Experimental results

| formula | conventional cell volume [Å³], measured |
|---|---|
| TbBiPt (F-43m, 12 atoms per cell, powder X-ray diffraction) | 296.1 |
| ZrS2 (C6, P-3m1, 3 atoms per cell) | 67.71 |